Computed values

* IrK<sub>2</sub>H<sub>7</sub> in C2/c: DFT (r2SCAN) V/N 13.6 A^3/atom
* ordered In<sub>0.875</sub>Al<sub>0.125</sub>P in F-43m: PET-MAD-S 1.6+D3(BJ) (machine-learned potential) V/N 24.7 A^3/atom
* BiF3 in Cmcm: DFT (r2SCAN) V/N 13.6 A^3/atom [measured: BiF3 (Fm-3m): volume = 12.10 Å³/atom (295 K, diffraction)]
* AuNi<sub>6</sub>W in P4/mmm: DFT (r2SCAN) V/N 11.9 A^3/atom
* ZnPd<sub>6</sub>Ta in P4/mmm: PET-MAD-S 1.6 (machine-learned potential) V/N 14.9 A^3/atom
* Yb<sub>2</sub>RaF<sub>8</sub> in C2/m: DFT (r2SCAN) V/N 14.0 A^3/atom
* UNi$_4$P$_2$ in P4$_2$/mnm: DFT (r2SCAN) V/N 12.8 A^3/atom
* CaCu<sub>3</sub>MnTi<sub>3</sub>O<sub>12</sub> in Im-3, statistically disordered mixed crystal: r2SCAN+U V/N 9.9 A^3/atom
* HgAu<sub>2</sub>SiS<sub>3</sub>Se in Cm: MACE-MPA-0 (machine-learned potential) V/N 25.2 A^3/atom
* HgCd<sub>2</sub>Mg<sub>3</sub>Se<sub>6</sub> in P3m1: DFT (r2SCAN) V/N 27.7 A^3/atom
* ScTaO3(SO4) in P1: r2SCAN+rVV10 V/N 12.0 A^3/atom
* Sc3C2 in P-3m1: DFT (PBEsol) V/N 16.1 A^3/atom
* Zr<sub>2</sub>CSi in Pmc2<sub>1</sub>: r2SCAN+D3(BJ) V/N 14.5 A^3/atom
* Cs2NiH4F10 in P21/c: r2SCAN+U V/N 14.2 A^3/atom
* Fe2CrTi2O8 in Pc: r2SCAN+U V/N 10.3 A^3/atom
* ZnY<sub>2</sub>Sb<sub>4</sub> in P-4m2: optB88-vdW V/N 27.2 A^3/atom
* Ba<sub>4</sub>Se in Pm-3m: r2SCAN+rVV10 V/N 55.3 A^3/atom
* C12H12CdI2N6 in P-1: r2SCAN+rVV10 V/N 11.8 A^3/atom [measured: volume = 12.37 Å³/atom (296 K, diffraction)]
* PuI<sub>2</sub> in P6<sub>3</sub>mc: r2SCAN+rVV10 V/N 38.6 A^3/atom
* CdPt<sub>2</sub>CaSr in Imm2: hybrid DFT (HSE06) V/N 23.9 A^3/atom
* Cu5Co7 in P3m1: MACE-MPA-0 (machine-learned potential) V/N 11.3 A^3/atom
* RbCd<sub>2</sub>MnO<sub>8</sub>H<sub>4</sub> in P-1: DFT (r2SCAN) V/N 13.0 A^3/atom
* Ni<sub>2</sub>MgO<sub>4</sub> in I4<sub>1</sub>/a: DFT (r2SCAN) V/N 9.9 A^3/atom
* Ag<sub>2</sub>CaBaAs<sub>2</sub> in C2/m: DFT (PBEsol) V/N 23.9 A^3/atom
* PuNaO<sub>4</sub> in P2<sub>1</sub>/c: DFT (r2SCAN) V/N 14.5 A^3/atom
* AgMg<sub>2</sub> in P-62m: DFT (r2SCAN) V/N 19.5 A^3/atom
* Fe<sub>2</sub>Y<sub>3</sub>Si<sub>3</sub> in Cmcm: DFT (r2SCAN) V/N 18.9 A^3/atom
* GaNiSe<sub>2</sub> in Fdd2: DFT (PBEsol) V/N 20.6 A^3/atom
* SrPbAl4O2(BO3)4 in P-1: DFT (r2SCAN) V/N 12.7 A^3/atom
* PaYNa<sub>2</sub>S<sub>4</sub> in P2/m: DFT (r2SCAN) V/N 22.9 A^3/atom
* UAg<sub>2</sub>CeO<sub>2</sub>Se<sub>2</sub> in P4mm: DFT (r2SCAN) V/N 19.3 A^3/atom
* Rh<sub>9</sub>WSc<sub>2</sub> in P4/mmm: DFT (r2SCAN) V/N 14.6 A^3/atom